With DFT-r2SCAN, we obtain for LiP7 (I41/acd, No. 142) a bandgap pressure coefficient αP of -68.0 meV/GPa, a calculated band gap volume deformation potential of 1.46 eV, a calculated direct-gap volume deformation potential aV of 1.44 eV and a bulk modulus B of 21.5 GPa.
With r2SCAN+U, we obtain for Sr3BiMnO6 (P21/c) a bandgap pressure coefficient αP of 27.0 meV/GPa, a calculated band gap volume deformation potential of -2.30 eV, a calculated direct-gap volume deformation potential aV of -2.31 eV, a logarithmic volume derivative of the magnetic moment of 0.16 and a bulk modulus B of 85.3 GPa.
Calculations on Ba2HoCu3O6 (P4/mmm, No. 123) with DFT-r2SCAN (remark: 4f levels left out; 4f moments left out) yield a bandgap pressure coefficient αP of 53.1 meV/GPa, a calculated band gap volume deformation potential of -5.11 eV, a calculated direct-gap volume deformation potential aV of -6.47 eV, a logarithmic volume derivative of the magnetic moment of -0.03 and a bulk modulus B of 96.2 GPa.
Calculations on BaDy2PdO5 (P4/mbm, No. 127) with DFT-r2SCAN (remark: 4f levels left out) yield a bandgap pressure coefficient αP of 20.1 meV/GPa, a calculated band gap volume deformation potential of -3.01 eV, a calculated direct-gap volume deformation potential aV of -3.19 eV and a bulk modulus B of 150 GPa.
With DFT-r2SCAN, we obtain for Pd2MoO6 (P42/mnm, No. 136) a bandgap pressure coefficient αP of -12.5 meV/GPa, a calculated band gap volume deformation potential of 2.41 eV, a calculated direct-gap volume deformation potential aV of 3.40 eV, a logarithmic volume derivative of the magnetic moment of 3.64 and a bulk modulus B of 193 GPa.
With r2SCAN+rVV10, we obtain for SnO (Pca21, No. 29) a bandgap pressure coefficient αP of -81.4 meV/GPa, a calculated band gap volume deformation potential of 1.60 eV, a calculated direct-gap volume deformation potential aV of -1.35 eV and a bulk modulus B of 19.6 GPa. When SnO (P4/nmm) is measured, the bulk modulus is 35 GPa (powder, energy-dispersive X-ray diffraction under pressure).
Calculations on CaTeO4 (Pbcn, No. 60) with DFT-r2SCAN yield a bandgap pressure coefficient αP of 38.8 meV/GPa, a calculated band gap volume deformation potential of -3.57 eV, a calculated direct-gap volume deformation potential aV of -3.57 eV and a bulk modulus B of 91.9 GPa.
Calculations on C30H20Cu4N2O16 (P-1, No. 2) with r2SCAN+rVV10 yield a bandgap pressure coefficient αP of 36.9 meV/GPa, a calculated band gap volume deformation potential of -0.99 eV, a calculated direct-gap volume deformation potential aV of -0.97 eV, a logarithmic volume derivative of the magnetic moment of 0.05 and a bulk modulus B of 26.7 GPa.
Calculations on MgGe(SO4)3 (R3c, No. 161) with DFT-r2SCAN yield a bandgap pressure coefficient αP of 183 meV/GPa, a calculated band gap volume deformation potential of -12.3 eV, a calculated direct-gap volume deformation potential aV of -12.3 eV and a bulk modulus B of 67.4 GPa.
Calculations on ZnFeO(BO3) (Pmc21, No. 26) with r2SCAN+U yield a bandgap pressure coefficient αP of 4.4 meV/GPa, a calculated band gap volume deformation potential of -0.73 eV, a calculated direct-gap volume deformation potential aV of -0.54 eV, a logarithmic volume derivative of the magnetic moment of 0.08 and a bulk modulus B of 167 GPa.
With r2SCAN+U, we obtain for NiS3O9 (Cc, No. 9) a bandgap pressure coefficient αP of 90.7 meV/GPa, a calculated band gap volume deformation potential of -2.73 eV, a calculated direct-gap volume deformation potential aV of -2.72 eV, a logarithmic volume derivative of the magnetic moment of -0.06 and a bulk modulus B of 30.1 GPa.